Calculated properties

crystal  symmetry  case  theory  result  experimental value
intermetallic Ni4Cu2Al  P2_1/m  -  r2SCAN meta-GGA  energy above hull (E_hull) 75 meV per atom; cohesive energy per atom 4.45 eV atom⁻¹; total density of states (TDOS) at EF 0.73 per eV per atom; bare linear specific-heat coefficient γb 12.11 mJ/(mol K²); density ρ 8.36 g/cm3  -
tetragonal Mn2B  I4/mcm  j: 0.91, double counting: fixed, bands: pbesol, kelvin: 600  PBEsol+DMFT at 600 K with J = 0.91 eV and a fixed double counting, paramagnetic  DMFT gap in the paramagnetic phase 0.0 eV; ratio of the DMFT effective mass to the band mass 2.60; electronic specific heat coefficient γ per formula unit from dynamical mean-field theory 15.1 mJ/(mol K²); largest dynamically screened local magnetic moment along a single axis in the paramagnetic phase (DMFT) 1.10 Bohr magnetons; largest equal-time local moment ⟨m_z²⟩^(1/2) from dynamical mean-field theory (DMFT) 2.35 Bohr magnetons  Mn2B (phase not stated): band gap 0 eV (a metal, no gap), Sommerfeld coefficient 13.761 mJ/(mol K²)
NaYbS2  R-3m  -  r2SCAN meta-GGA  energy above hull (E_hull) 0.0 meV per atom; cohesive energy per atom 4.16 eV atom⁻¹; total density of states (TDOS) at EF 0.47 per eV per atom; bare linear specific-heat coefficient γb 4.48 mJ/(mol K²); density ρ 4.91 g/cm3; spin-orbit-corrected formation energy per atom -1.929 eV atom⁻¹  -
Ru3ZrSi2  P-3m1  -  PET-OMAD-S (machine-learned potential)  mean coefficient of linear thermal expansion at room temperature 7.575 ppm/K; overall Grueneisen parameter (T = 300 K) 1.992; constant-pressure heat capacity (Cp) at room temperature 136.74 J/(mol K); entropy at 298.15 K 155.16 J/(mol K)  -
La4CoSnBi  Cmcm  -  r2SCAN meta-GGA  energy above hull (E_hull) 14 meV per atom; cohesive energy per atom 4.43 eV atom⁻¹; total density of states (TDOS) at EF 0.47 per eV per atom; bare linear specific-heat coefficient γb 7.84 mJ/(mol K²); density ρ 6.98 g/cm3; spin-orbit-corrected formation energy per atom -0.704 eV atom⁻¹  -
Ti2TaAl  Cmcm  -  r2SCAN meta-GGA  energy above hull (E_hull) 11 meV per atom; cohesive energy per atom 5.50 eV atom⁻¹; total density of states (TDOS) at EF 0.63 per eV per atom; bare linear specific-heat coefficient γb 5.96 mJ/(mol K²); density ρ 7.55 g/cm3; spin-orbit-corrected formation energy per atom -0.270 eV atom⁻¹  -
Ba4Ag2Au5  P2/m  -  r2SCAN meta-GGA  energy above hull (E_hull) 47 meV per atom; cohesive energy per atom 3.46 eV atom⁻¹; total density of states (TDOS) at EF 0.29 per eV per atom; bare linear specific-heat coefficient γb 7.5 mJ/(mol K²); density ρ 8.77 g/cm3; spin-orbit-corrected formation energy per atom -0.619 eV atom⁻¹  -
gallium sulfide Ga2S3  Imm2  -  r2SCAN meta-GGA  heat capacity at 50 K and constant volume 28.0 J/(mol K); heat capacity at 100 K and constant volume 60.5 J/(mol K); heat capacity at 200 K and constant volume 97.0 J/(mol K); heat capacity at 298 K and constant volume 110.5 J/(mol K); heat capacity at 600 K and constant volume 121.0 J/(mol K); heat capacity at 1000 K and constant volume 123.5 J/(mol K)  Ga2S3 (monoclinic ordered metal-deficient zinc blende, Cc): heat capacity 112.6 J/(mol K) (powder, 298 K, Tian-Calvet and relaxation calorimetry)
intermetallic NiCu2Sn  P4/mmm  -  GGA-PBEsol  lowest zone-center optical phonon frequency (negative if imaginary) 124.9 1/cm; mean coefficient of linear thermal expansion at room temperature 16.12 ppm/K; overall Grueneisen parameter (T = 300 K) 2.426; constant-pressure heat capacity (Cp) at room temperature 100.08 J/(mol K); entropy at 298.15 K 144.76 J/(mol K)  -
VSn2S5Se  P3m1  in the unit cell of ZrSn2S5Se  PBEsol+DMFT  linear specific heat coefficient γ 90.81 mJ/(mol K²)  -
ZrCo2Ni4  -  (101) film, about 11 Å thick (on the ordered crystal's own axes)  PBEsol+DMFT  linear specific heat coefficient γ 77.84 mJ/(mol K²)  -
silver mercury gallium telluride AgHg2GaTe4  I-42m  -  r2SCAN+rVV10, harmonic, at constant volume  harmonic heat capacity CV at 298 K (r2SCAN) 194.4 J/(mol K)  -